Calculated properties

PBEsol+DMFT run on MnO8V3Zn2 (R-3m, rhombohedral), -0.75% biaxial strain in the (0001) plane finished: largest lasting moment of a d shell in the paramagnet = 4.560 μB, largest instantaneous moment of a d shell = 4.613 μB
hybrid DFT (HSE06) run on BaCuTiS3 (Cmcm) finished: calculated band gap = 1.80 eV
DFT (r2SCAN) run on A15 V3Si (Pm-3n) (remark: the magnetic order is undecided) finished: net magnetic moment = 0.19 μB/atom
hybrid DFT (HSE06) run on ordered Cd0.5Zn0.5Se (P63mc, hexagonal) finished: calculated band gap = 1.71 eV; vs observed: Cd0.5Zn0.5Se (alloy, F-43m): band gap 2.1 eV (experimental value quoted from Adachi's 2009 compilation)
r2SCAN with HSE06 band edges run on Cu2HfTe3 (C2/m), Hf vacancy (remark: further charges may be stable) finished: zero phonon line (electron capture at charge 0) = 0.36 eV, relaxation energy (electron capture at charge 0) = 0.80 eV, mean phonon energy (electron capture at charge 0) = 7 meV, lower bound on the Huang Rhys factor (electron capture at charge 0) = 110.9, classical barrier to nonradiative capture (electron capture at charge 0) = 0.06 eV
r2SCAN+D3(BJ) run on Mo3S6Te2Ti (P1, triclinic), neutral S vacancy defect (site 5 of 6), 24-atom cell, from the pure elements finished: formation energy = 3.71 eV
r2SCAN+rVV10 run on a-Si-Y-Zr-O-N (cation ratio Si:Y:Zr = 53:24:23, N/(N+O) = 0.3) (remark: a learned potential made the glass) finished: density = 4.047 g/cm³, Young's modulus = 119.281 GPa, mean coordination of the cations = 5.083, mean bond length = 2.021 Å, formation energy = -2.716 eV/atom
r2SCAN with HSE06 band edges run on Mg5Se4S (Immm), S vacancy (remark: further charges may be stable) finished: emission width at 300 K (hole capture at charge +1) = 0.48 eV
r2SCAN+U run on Ra2CeNbO6 (C2/m) finished: volume = 16.5 Å³/atom
HSE06 with spin–orbit coupling run on F4PdSr (I4/mcm, tetragonal), conduction electrons finished: Seebeck coefficient at 300 K (doping 1e+18 per cm³) = -647 μV/K, Seebeck coefficient at 300 K (doping 1e+19 per cm³) = -449 μV/K, Seebeck coefficient at 300 K (doping 1e+20 per cm³) = -257 μV/K, Seebeck coefficient at 300 K (doping 1e+21 per cm³) = -102 μV/K
r2SCAN shifted to the HSE06 gap run on Ra3CdNb2O9 (P-3m1) finished: refractive index at long wavelengths = 2.12, electronic permittivity = 4.49, refractive index at 589 nm = 2.17, birefringence at long wavelengths = 0.022, birefringence at 589 nm = 0.024, Abbe number = 29
DFT (r2SCAN) run on UPu2S5 (Pnma) finished: electrons per atom (filled shells, S 3p) = 4.4, band centre from the Fermi level (filled shells, S 3p) = -3.47 eV
DFT (r2SCAN) run on rhombohedral dibismuth tritelluride (R-3m, rhombohedral), (0001) face finished: surface semilocal ionisation energy = 5.37 eV, surface semilocal electron affinity = 4.49 eV; vs observed: Bi2Te3 (R-3m): surface ionisation energy 5.3 eV (photoemission threshold), surface electron affinity 5.2 eV
rev-vdW-DF2 run on Mo3S4Se2 (P3m1) finished: volume = 18.6 Å³/atom
DFT (r2SCAN) run on Li2NH (dilithium imide) (Pnma, orthorhombic) finished: electron mass (along c) = 0.52 m_e, electron mass (along b) = 0.59 m_e, electron mass (along a) = 0.67 m_e
hybrid DFT (HSE06) run on CuHfMgO4 (Imma, orthorhombic) (remark: doubtful: it includes the strain energy of another functional's geometry) finished: formation energy = -2.50 eV/atom
DFT (r2SCAN) run on Mn2Au6Ga (P42/mnm) finished: calculated band gap = 0.00 eV
r2SCAN+rVV10 run on BK2NaP2 (C2/m, monoclinic) finished: elastic constant (C11) = 27.5 GPa, elastic constant (C12) = 16.1 GPa, elastic constant (C13) = 20.2 GPa, elastic constant (C22) = 45.3 GPa, elastic constant (C23) = 13.7 GPa, elastic constant (C33) = 38.3 GPa
DFT (r2SCAN) run on F5SrY (C2/c, monoclinic), excess electron self-trapped as a small polaron finished: trapping energy = 1.15 eV, level below conduction band = 2.73 eV, distortion energy = 1.58 eV, hopping barrier = 0.43 eV
DFT (r2SCAN) run on Cu2Ga2MgY (P-3m1, trigonal) finished: permittivity at 633 nm (ε1) = -5.1, permittivity at 633 nm (ε2) = 9.5
DFT (r2SCAN) run on MnRu2Sn (P4/mmm, tetragonal) finished: sizes of spin moments (with spin-orbit coupling, Mn) = 3.67 μB
DFT (r2SCAN) run on FePd3 (Pmmn) finished: field gradient Vzz (Fe) = -1.45 ×10²¹ V/m², field gradient's asymmetry (Fe) = 0.88
BEEF-vdW run on As2PbSn (R3m, rhombohedral) finished: volume = 27.2 Å³/atom
r2SCAN+rVV10 run on tsumoite (bismuth monotelluride) finished: shear modulus = 19.3 GPa, Young's modulus = 48.3 GPa, Poisson ratio = 0.25, density = 8.00 g/cm³, hydrostatic bulk modulus = 30.4 GPa, universal anisotropy index = 2.1; vs observed: density 8.16 g/cm³ (tsumoite, hexagonal)